rhombohedral zinc gallium chromium selenide (Zn2GaCr3Se8) in R-3m, at 600 K by r²SCAN -> κL along a 3.9 W/m·K, LTC along the b-axis 3.9 W/m·K, c-axis phonon thermal conductivity kph 3.6 W/m·K
monoclinic yttrium iron indium oxide (YFeInO4) in Cm by r2SCAN+U -> computed electronic band gap 0.48 eV
monoclinic C17H14ClN3O4 in C2/c by r2SCAN+rVV10 -> E_hull 438 meV per atom, cohesive energy 4.94 eV atom⁻¹, density 1.59 g/cm³
rhombohedral AmO12Sb5 in R-3m by r²SCAN -> magnetization 0.28 T
ZnTe(100) on a BiOCl(001) substrate by r2SCAN+rVV10 with HSE06 band edges -> ΔEv (ZnTe relative to BiOCl) 3.23 eV, ΔEc (ZnTe relative to BiOCl) 1.90 eV
cubic Pt-Pb compound PtPb2 in Fm-3m, on the lattice of PtIn2 by GGA-PBEsol -> computed electronic band gap 0.00 eV
monoclinic sodium niobium sulfide (NaNbS6) in Cc by r²SCAN -> maximum longitudinal piezoelectric stress coefficient 0.35 C/m2, largest longitudinal piezoelectric charge coefficient 25.2 pC/N, largest shear piezoelectric strain coefficient 32.4 pC/N, absolute value of the hydrostatic piezoelectric charge coefficient 6.3 pC/N, max. longitudinal piezo voltage constant g 290 mV m/N, (k_t²)_max 5.1 %
hexagonal calcium gallium phosphide (CaGa2P2) in P63/mmc, N replacing P, in the growth that favours it most by r2SCAN with HSE06 band edges -> defect formation energy E^f for a mid-gap Fermi level 1.23 eV
PbSnO3/KTa0.25Nb0.75O3 on PbSnO3(001) by a dielectric-dependent hybrid + spin-orbit coupling -> ΔEv (PbSnO3 relative to KTa0.25Nb0.75O3) 0.330 eV, computed band gap of PbSnO3 3.003 eV, computed band gap of KTa0.25Nb0.75O3 2.870 eV
Sr2AuIn7 in P4mm by r²SCAN -> reflectance trough wavelength 520 nm, dip reflectivity R_dip 61 %
cubic Nb-Co-Ni-Ga compound NbCoNiGa in F-43m by r²SCAN -> Ga 4s electron count per atom (filled states) 1.1, gallium 4s band centre (filled states only, Fermi level at zero) -8.13 eV, Ga 4p electron count per atom (filled states) 2.7, gallium 4p band centre (filled states only, Fermi level at zero) -4.00 eV
cubic Ce-Cd compound CeCd3 in Fm-3m by r²SCAN -> 400–700 nm absorption cross section per volume of a sphere in water in the small-particle limit 16 μm²/μm³, 700–1350 nm absorption cross section per volume of a sphere in water in the small-particle limit 5.2 μm²/μm³
2H-AgAlO2, +1% uniaxial strain along [0001] by PET-OMAD-S (machine-learned potential) -> cell volume per atom 11.0 A^3/atom [lab value: unstrained AgAlO2 (P63/mmc): volume = 11.09 Å³/atom (diffraction)]
cubic cesium potassium samarium chloride (Cs2KSmCl6) in Fm-3m, mobile holes (h⁺) by r2SCAN + spin-orbit coupling -> Seebeck coefficient (1e+18 cm⁻³ doping, 900 K) 831 μV/K, Seebeck coefficient (1e+19 cm⁻³ doping, 900 K) 633 μV/K, Seebeck coefficient (1e+20 cm⁻³ doping, 900 K) 434 μV/K, Seebeck coefficient (1e+21 cm⁻³ doping, 900 K) 236 μV/K
monoclinic F4FeNbO2 in C2/c by r2SCAN+U+rVV10 -> magnetic moment 0.00 Bohr magnetons per atom
C18H22Cl4N6O4Pt in P-1 by r2SCAN+rVV10 shifted to the HSE06 gap -> refractive index at 589 nm nearly normal to the bc plane 1.68, refractive index at 589 nm for light polarized at 49° to b 1.94, principal refractive index at 589 nm (axis inclined 32° to c) 2.03
monoclinic AuF3H2K6 in C2/m by r²SCAN -> electron density-of-states effective mass 0.60 m_e, Nc at room temperature 1.2e+19 cm^-3, energy difference between the first and second conduction bands 0.74 eV, mh* 3.6 m_e, hole density-of-states effective mass 10 m_e, effective DOS Nv (T = 300 K) 8.1e+20 cm^-3
monoclinic Ca-Mg-Pd compound CaMg9Pd3 in C2/m by r²SCAN -> main component Vzz of the EFG tensor at Ca 0.50 ×10²¹ V/m², (Vxx − Vyy)/Vzz at the Ca site 0.32, modulus of the calcium nuclear quadrupole coupling e²Qq/h 0.497 MHz, max. NQR freq. (Ca) 0.105 MHz
hexagonal La-Pd-In compound LaPd2In in P63/mmc by r²SCAN -> ρ(300 K) 20.0 μΩ-cm
tetragonal barium zinc nitride (Ba2ZnN2) in I4/mmm by r²SCAN -> bulk elastic modulus 58 GPa
orthorhombic francium calcium telluride (Fr2CaTe2) in Ibam by GGA-PBEsol -> computed minimum direct band gap 2.209 eV
half-Heusler PtSnTi, at 600 K by r²SCAN -> cubic anharmonic force as a percentage of the harmonic force at classical thermal displacements 21, percentage contribution of four-phonon processes to the scattering of heat-carrying phonons 9, Wigner coherence term as a percentage of total κL 1
hexagonal W-Ru compound WRu7 in P-6m2 by r²SCAN -> computed electronic band gap 0.00 eV
galena (PbS) in Fm-3m by r2SCAN+rVV10 -> 11 component of the elastic stiffness tensor in Voigt notation 149 GPa, 12 component of the elastic stiffness tensor in Voigt notation 16.7 GPa, 44 component of the elastic stiffness tensor in Voigt notation 20.1 GPa [lab value: C11 = 127 GPa (rock salt, 300 K), C12 = 29.8 GPa (cubic), C44 = 25 GPa (single crystal)]